Computed values

According to r²SCAN, Y2ZrP3 (I4/mmm) has a volume of 21.2 Å³ per atom. At the PBEsol level, bertrandite (Be4Si2O7(OH)2) shows a volume of 8.9 Å³ per atom. Experimentally, it has a volume of 8.94 Å³/atom (diffraction). At the PBEsol level, Ta3Al5 (Fmm2) shows a volume of 16.5 Å³ per atom. At the rev-vdW-DF2 level, the Ba-Pd-Cu-Ga compound BaPdCuGa (R3m) (under biaxial strain of -3% in the (0001) plane) shows a volume of 22.8 Å³ per atom. At the r²SCAN level, Ba2Cu4GaGe3 (barium copper gallium germanide) (P-4m2) shows a volume of 20.0 Å³ per atom. According to PET-OMAD-S (machine-learned potential), HfZrZnIn (P4mm) has a volume of 19.3 Å³ per atom. At the PBEsol level, Ba3ZrSn2O9 (barium zirconium tin oxide) (P-3m1) shows a volume of 14.2 Å³ per atom. According to r²SCAN, ThZrF8 (thorium zirconium fluoride) (P2_1/c) has a volume of 14.3 Å³ per atom. According to LDA, BaMgO2 (P4/mmm) has a volume of 15.9 Å³ per atom. According to HSEsol, Ag2GeTe2Se (Cmc2_1) has a volume of 28.3 Å³ per atom. At the PET-OMAD-S (machine-learned potential) level, the W-Ru compound WRu (Pmma) shows a volume of 14.5 Å³ per atom. According to r²SCAN, La3Hf2N6 (lanthanum hafnium nitride) (I4/mmm) has a volume of 16.0 Å³ per atom. At the r²SCAN+rVV10 level, TlIrCl6 (thallium iridium chloride) (R-3m) shows a volume of 29.9 Å³ per atom. At the PET-MAD-S 1.6+D3(BJ) (machine-learned potential) level, C4H6N2O4 (P-1) (at 1 GPa) shows a volume of 8.3 Å³ per atom. When C4H6N2O4 (P-1) at ambient pressure is measured, the volume is 9.08 Å³/atom (150 K, diffraction). According to r²SCAN, Li4SrP2 (lithium strontium phosphide) (R-3m) has a volume of 17.8 Å³ per atom. According to PET-OMat-S (machine-learned potential), Ba2AlSiP (P2_1/m) has a volume of 33.0 Å³ per atom. At the r²SCAN level, Zr4Ti3TaMn12Ni4 (R3) shows a volume of 14.9 Å³ per atom. At the r²SCAN level, MgZrN2 (R-3m) (-1% biaxial strain in the (0001) plane) shows a volume of 11.3 Å³ per atom. At the r²SCAN level, Li3LaSb2 (P-3m1) shows a volume of 23.2 Å³ per atom. At the PET-MAD-S 1.6 (machine-learned potential) level, K2Li4Ac2BiSb3 (Cm) shows a volume of 30.8 Å³ per atom. At the PET-MAD-S 1.6 (machine-learned potential) level, ScAlN2 (P4/mmm) (+1.2% biaxial strain in the (001) plane) shows a volume of 10.1 Å³ per atom. According to PET-MAD-S 1.6 (machine-learned potential), SrHgSn (P63mc) has a volume of 29.2 Å³ per atom. According to SOGGA, L12 Fe3Ga (spin-parallel state) has a volume of 11.6 Å³ per atom. As measured, Fe3Ga (Pm-3m) has a volume of 12.45 Å³/atom (diffraction). According to r²SCAN+rVV10, Mg8Hg8Zn16CSe32 (Cm) (NSP calculation) has a volume of 24.4 Å³ per atom. According to CHGNet 0.3.0 (machine-learned potential), ScIn2SiO2 (C2/c) (at 1 GPa) has a volume of 17.9 Å³ per atom. According to r²SCAN+rVV10, GdUTe4 (Imm2) has a volume of 30.8 Å³ per atom. According to PET-MAD-S 1.6 (machine-learned potential), X2-yttrium monosilicate (under biaxial strain of +1% in the (010) plane) has a volume of 13.6 Å³ per atom. When unstrained Y2SiO5 (C2/c) is measured, the volume is 13.83 Å³/atom (diffraction). At the PBEsol level, Ti3TaAl2N2 (titanium tantalum aluminum nitride) (P-3m1) (P-3m1-ordered, unlike-pair fraction 17%) shows a volume of 13.1 Å³ per atom. At the r²SCAN+rVV10 level, Rb3PaNp2S6 (C2/m) shows a volume of 28.1 Å³ per atom. At the PET-OMat-S (machine-learned potential) level, SmCoGe (P4/nmm) shows a volume of 19.3 Å³ per atom. According to r²SCAN, the Ca-Al compound CaAl3 (Fm-3m) has a volume of 20.1 Å³ per atom. According to r²SCAN, the Ho-Rh compound Ho7Rh3 (P6_3mc) has a volume of 24.9 Å³ per atom.